Calculated properties

Task: estimate the r2SCAN with the coupling to phonons result for A15 Ta$_{3}$Sb.
Answer: r2SCAN Sommerfeld coefficient 3.65 mJ/(mol K²)
In experiments on Ta3Sb (Pm-3n), the Sommerfeld coefficient is 4.28 mJ/(mol K²) (in a somewhat non-stoichiometric sample, from the heat capacity, on a sintered polycrystal).

Task: estimate the r2SCAN with the coupling to phonons result for tetragonal LuNi$_{2}$B$_{2}$C [I4/mmm].
Answer: r2SCAN Sommerfeld coefficient 17.51 mJ/(mol K²)
When it is measured, the Sommerfeld coefficient is 19.5 mJ/(mol K²) (single crystal).

Q: What does r2SCAN with the coupling to phonons give for hexagonal Ti$_{3}$SiC$_{2}$ [P6$_{3}$/mmc]?
A: The r2SCAN Sommerfeld coefficient is 7.24 mJ/(mol K²).
Experiment gives Ti3SiC2 (P63/mmc) a Sommerfeld coefficient of 6.42 mJ/(mol K²) (MAX phase, low-temperature heat capacity).

Task: estimate the r2SCAN with the coupling to phonons result for rock-salt HfN [Fm-3m].
Answer: r2SCAN Sommerfeld coefficient 2.75 mJ/(mol K²)
As measured, HfN (Fm-3m) has a Sommerfeld coefficient of 2.72 mJ/(mol K²) (nearly stoichiometric composition).